Task: estimate the DFT-PBEsol result for Zn₂STe (P4̄m2, #115) (+1.5% biaxial strain in the (001) plane).
Answer: K_0 59 GPa

Q: What does DFT-PBEsol give for CdCoF₄ (Cmmm, #65)?
A: The K_0 is 102 GPa.

Task: estimate the DFT (r2SCAN) result for LiZn₄N₃ (R3̄m, #166).
Answer: crystallographic density D_x 5.33 g/cm3, cohesive energy per atom 2.84 eV per atom and Fermi-level density of states 0.005 per eV per atom

Q: What does WC give for PdAuSnSb (P3m1, #156)?
A: The E_f is -0.3 eV per atom.

Task: estimate the DFT-PBEsol result for rock-salt CaSe (+2% biaxial strain in the (001) plane).
Answer: wavenumber of the lowest-lying optical phonon at the Brillouin zone centre (negative if imaginary) 156.3 cm⁻¹, direction-averaged lattice contribution to the thermal conductivity at 300 K 11.62 W/mK, lattice thermal conductivity perpendicular to the c axis at 300 K 10.43 W/mK, lattice contribution to the c-axis thermal conductivity at 300 K 13.99 W/mK and lattice thermal conductivity (κ_xx + κ_yy + κ_zz)/3 at 300 K with one isotope per element 12.48 W/mK

Q: What does DFT (r2SCAN) give for Na4PdAuH4 (P4/mmm)?
A: The net magnetization is 0.0 μB/atom.

Task: estimate the DFT-PBE result for rock-salt HfN (Fm3̄m, #225).
Answer: K_0 275 GPa
As measured, it has a bulk modulus of 306 GPa (rock salt).

Q: What does r2SCAN+rVV10 give for PbBiTh4N4 (Cmmm)?
A: The E_f is -1.7 eV per atom.

Q: What does DFT-PBEsol give for K2Lu3Zn6Ge4 (P-3m1)?
A: The ħω_p (minimum over directions) is 0.36 eV, the largest principal plasma frequency is 3.80 eV, the rms Fermi velocity is 4.64 10⁵ m/s, the product of bulk resistivity and electron mean free path is 27.7 10⁻¹⁶ Ω m², the ρλ along the best axis is 18.6 10⁻¹⁶ Ω m² and the current spin polarization P (majority minus minority) is 0.0 %.

Q: What does DFT (r2SCAN) give for antifluorite K2Se (Fm-3m)?
A: The E_f is -1.3 eV per atom.
Measurements on K2Se (Fm-3m) find a formation enthalpy of -375 kJ/mol (cubic).

Task: estimate the DFT-PBEsol result for Na₂LiSb (P6₃mc, #186) (remark: doubtful).
Answer: static relative permittivity 16

Q: What does PBEsol+DMFT at 600 K give for VSe (P6₃/mmc, #194) (double counting: following, kelvin: 600)?
A: The proportion of states on the magnetic ions at the poorer edge of the DMFT band gap, defined as 0 if the gap is absent or set by a broad band is 85 %.

Task: estimate the DFT (r2SCAN) result for GdIrSnH₂ (P6₃/mmc, #194).
Answer: crystallographic density D_x 10.65 g/cm3, cohesive energy per atom 4.45 eV per atom and Fermi-level density of states 0.40 per eV per atom

Task: estimate the r2SCAN, from the optical spectrum result for LuPdGa₂ (Cmcm, #63).
Answer: ħω_p (Drude) 4.70 eV

Q: What does DFT-PBEsol give for ScAg₂Mg (Fm3̄m, #225)?
A: The V/N is 18 Å³ per atom.

Q: What does DFT (r2SCAN) give for fcc La (Fm-3m)?
A: The crystallographic density D_x is 6.25 g/cm3, the cohesive energy per atom is 3.92 eV per atom and the Fermi-level density of states is 1.97 per eV per atom.
In experiments on it, the density is 6.17 g/cm³ (β (cubic)). In experiments on La (P63/mmc), the cohesive energy is 103.1 kcal/mol (heat of vaporization at 0 K).

Task: estimate the DFT-PBE result for TiAsTe (Immm, #71).
Answer: E_f -0.7 eV per atom

Task: estimate the DFT (r2SCAN) result for CaLaH₅ (P4/mmm, #123).
Answer: ε_∞ (r2SCAN) 5.66

Task: estimate the G0W0@r2SCAN (with r2SCAN's spin-orbit coupling added) result for tetragonal BiOI (P4/nmm, #129).
Answer: calculated lowest direct energy gap at the G0W0 level including spin–orbit interaction 2.44 eV and calculated G₀W₀+SOC gap difference E_g(direct) − E_g(fundamental) 0.09 eV

Task: estimate the DFT (r2SCAN) result for LaY₂Ge₆ (Imma, #74).
Answer: crystallographic density D_x 6.26 g/cm3, decomposition energy ΔE_d (compound minus competing phases) 51 meV/atom, cohesive energy per atom 4.60 eV per atom and Fermi-level density of states 0.39 per eV per atom

Task: estimate the PET-MAD-S 1.6 (machine-learned potential) result for Mo (+2% uniaxial strain along [111]).
Answer: V/N 16 Å³ per atom
Experimentally, unstrained Mo (Im-3m) has a volume of 15.59 Å³/atom (diffraction).

Q: What does DFT (r2SCAN) give for LaIrSn (P6̄2m, #189)?
A: The net magnetization is 0.0 μB/atom.

Q: What does DFT-PBEsol give for L12 YIn₃?
A: The λ is 0.475 and the mean free path of electrons at 300 K is 9.582 nm.

Q: What does r2SCAN+rVV10 give for Tl₃TaSe₄ (I4̄3m, #217)?
A: The crystallographic density D_x is 7.55 g/cm3, the decomposition energy ΔE_d (compound minus competing phases) is -40 meV/atom and the cohesive energy per atom is 3.95 eV per atom.

Task: estimate the RPBE result for B2 CoGa (Pm3̄m, #221) (on the lattice of CoAl).
Answer: net magnetization 0.1 μB/atom

Task: estimate the DFT (r2SCAN) result for Na3TeF (Pm-3m).
Answer: V/N 20 Å³ per atom

Task: estimate the DFT (r2SCAN) result for TiTa₄As₃P₂ (P6₃/mmc, #194).
Answer: crystallographic density D_x 10.55 g/cm3, decomposition energy ΔE_d (compound minus competing phases) 23 meV/atom, cohesive energy per atom 6.04 eV per atom and Fermi-level density of states 0.26 per eV per atom

Q: What does r2SCAN+rVV10 give for RbAcMg₂S₄ (R3̄m, #166)?
A: The crystallographic density D_x is 3.66 g/cm3, the decomposition energy ΔE_d (compound minus competing phases) is 126 meV/atom and the cohesive energy per atom is 4.39 eV per atom.

Task: estimate the DFT-PBEsol result for SrZn2P2 (P-3m1) (remark: without LO-TO splitting).
Answer: highest Γ-point phonon frequency 298 cm⁻¹
In the lab, SrZn2P2 (P-3m1) shows a highest zone-centre phonon of 313 cm⁻¹ (film, Raman).

Q: What does r2SCAN with spin-orbit coupling give for TaNbO₄Br₂ (Pm, #6)?
A: The VBM spin splitting (r2SCAN) is 27 meV, the r2SCAN Rashba coefficient α_R at the valence band maximum is 0.24 eV Å, the proportion of spin along one axis at the top of the valence band (r2SCAN meta-GGA) is 93 %, the overall single-axis fraction of the VBM spin texture (r2SCAN) is 87 % and the CB-edge spin splitting Δ_c from r2SCAN is 2 meV.

Task: estimate the Boltzmann equation in PET-MAD, on a structure that the potential relaxed and DFT didn't result for Cu₃PSe₄ (Pmn2₁, #31) (temperature: 300).
Answer: mean lattice thermal conductivity κ_L at 300 K (BTE, machine learning potential) 2.91 W/mK, lattice thermal conductivity along the most conductive direction at 300 K from the Boltzmann transport equation with a machine-learned potential 3.17 W/mK, κ_L along the lowest-κ direction at 300 K (MLIP, BTE) 2.59 W/mK, MLIP-based Boltzmann-transport lattice thermal conductivity anisotropy (highest/lowest direction) at 300 K 1.22, directionally averaged lattice thermal conductivity κ_L of the isotopically pure crystal at 300 K from the phonon BTE with an ML potential 2.92 W/mK and mean relative phonon linewidth at 300 K (BTE, machine-learning potential) 3.4 %

Q: What does DFT (r2SCAN) give for MnRh2S4 (Fd-3m)?
A: The crystallographic density D_x is 5.15 g/cm3, the decomposition energy ΔE_d (compound minus competing phases) is -6 meV/atom and the cohesive energy per atom is 4.48 eV per atom.